DFT (r2SCAN) predicts that SrLaTa$_{2}$O$_{3}$N$_{3}$ (P1, no. 1) (remark: signs depend on the cell's orientation) has an electrons' part of the Pockels coefficient (r33) of 3.69 pm/V, an electrons' part of the Pockels coefficient (r31) of -0.57 pm/V, an electrons' part of the Pockels coefficient (r42) of 1.09 pm/V, an electrons' part of the Pockels coefficient (r23) of 1.22 pm/V, an electrons' part of the Pockels coefficient (r51) of 0.90 pm/V and an electrons' part of the Pockels coefficient (r13) of 0.97 pm/V.
a hybrid's calculation of manganese's light (HSE06 ΔSCF on r2SCAN+U's structure, scaled to measurement) predicts that MgSO4 (Pnma) has an energy of Mn²⁺'s emission of 1.781 eV.
r2SCAN+rVV10 gives FrRbTe$_{5}$ (Cm, no. 8) a distance to the next valence band of 0.72 eV.
DFT (r2SCAN) gives pyrite-type silicon dioxide (3 GPa) a lowest optical phonon at the zone centre (negative if imaginary) of 347.3 cm⁻¹, a mean electronic relative permittivity of 3.719, a long-wavelength refractive index (mean over directions) of 1.928 and a birefringence (extraordinary less ordinary index) of 0.000. In the lab, SiO2 (phase not stated) at ambient pressure shows an electronic permittivity of 2.3 (square of refractive index). In the lab, SiO2 (quartz, P3121) at ambient pressure shows a refractive index of 1.542 (single crystal, at 589.3 nm, birefringent) and a size of the birefringence of 0.009 (approximate value).
DFT (r2SCAN) gives Pd$_{5}$Au$_{2}$Zn$_{2}$ (C2/m, no. 12) a nearest neighbours (Pd–Zn) of 2.62 Å, a nearest neighbours (Pd–Pd) of 2.70 Å and a nearest neighbours (Pd–Au) of 2.71 Å.
hybrid DFT (HSE06) gives a (110)-oriented Cs$_{2}$Pt$_{2}$NiSe$_{4}$ surface (Fmmm, no. 69) (11.3 Å thick film) a theoretical band gap of 0.00 eV.
r2SCAN+U predicts that BaNi$_{3}$V$_{2}$O$_{8}$(OH)$_{2}$ (R$\bar{3}$m, no. 166) has a mean Bader charge (Ba) of 1.70 e, a mean Bader charge (Ni) of 1.38 e, a mean Bader charge (V) of 2.27 e, a mean Bader charge (O) of -1.16 e and a mean Bader charge (H) of 0.64 e.
PBEsol+D3(BJ) predicts that C$_{17}$H$_{15}$NO$_{4}$ (P1, no. 1) (remark: doubtful: it includes the strain energy of another functional's geometry) has an energy of formation of -0.05 eV/atom.
DFT (r2SCAN) predicts that MgS (F-43m) (at 600 K) has a lattice thermal conductivity of 19 W/(m K), an isotopically pure lattice thermal conductivity of 19 W/(m K), a lattice thermal conductivity in 100 nm grains of 12 W/(m K), a lattice thermal diffusivity of 11 mm²/s, an isochoric heat capacity of 1.76 MJ/(m³ K) and a heat capacity weighted anharmonic linewidth percent of frequency of 2.0.
r2SCAN+rVV10 gives a (11$\bar{2}$9)-oriented surface of selenium hexafluoride (SeF$_{6}$) (R$\bar{3}$, no. 148) a surface energy of 0.12 J/m2.
DFT (LDA) gives a (0001)-cut slab of Ir$_{3}$Rh (~11 Å thick, outermost Ir replaced by Zn) a theoretical band gap of 0.00 eV.
EAM (force field) gives CoAu$_{3}$ (R$\bar{3}$m, no. 166) a lowest optical phonon at the zone centre (negative if imaginary) of 40.50 cm⁻¹.